Within SevenNet-0 (machine-learned potential), Na6Cs3SbAs2O12 (I222, #23) is found to have an E_form of -1.7 eV atom⁻¹.
SnIn2MgN4 (I-42m, #121) was studied in r2SCAN, where its E_form equals -0.3 eV atom⁻¹.
MnTi3 (Fm-3m, #225) was studied in r2SCAN, where its E_form equals -0.1 eV atom⁻¹.
Cu2NaAsSe4 (I-42m, #121) was studied in r2SCAN, where its E_form equals -0.4 eV atom⁻¹.
Within r2SCAN, TaHfC (P3m1, #156) is found to have an E_form of -0.7 eV atom⁻¹.
ZnSr4 (Pm-3m, #221) was studied in MS2, where its E_form equals 0.0 eV atom⁻¹.
Within PBEsol, Ir2HfGa (Fm-3m) is found to have an E_form of -0.7 eV atom⁻¹.
NiSr2H4 (I4/mmm, #139) was studied in rSCAN, where its E_form equals -0.4 eV atom⁻¹.
Sn3InPt4La2 (P-4m2, #115) was studied in PET-MAD-S 1.6 (machine-learned potential), where its E_form equals -1.0 eV atom⁻¹.
Within r2SCAN, Nb2VW (Fm-3m) is found to have an E_form of 0.0 eV atom⁻¹.
Within r2SCAN, the random-alloy phase of Mg0.5La0.5CoGe (P4/nmm, #129) is found to have an E_form of -0.4 eV atom⁻¹.
cubic SiB6 was studied in B3LYP, where its E_form equals 0.5 eV atom⁻¹. Measurements on SiB6 (phase not stated) find a formation enthalpy of -117 kJ/mol.
Within HSE06, BiY2O2 (I4/mmm, #139) is found to have an E_form of -2.9 eV atom⁻¹.
Within r2SCAN, Y3CoPd (C2/m) is found to have an E_form of -0.3 eV atom⁻¹.
Within r2SCAN+rVV10, orthorhombic perovskite PbSrO3 is found to have an E_form of -2.0 eV atom⁻¹. Measurements on it find a formation enthalpy of -949.4 kJ/mol (powder, 298.15 K, isoperibol solution calorimetry in 6M HCl).
Within r2SCAN, Rh2PtIn (P4/mmm) is found to have an E_form of -0.3 eV atom⁻¹.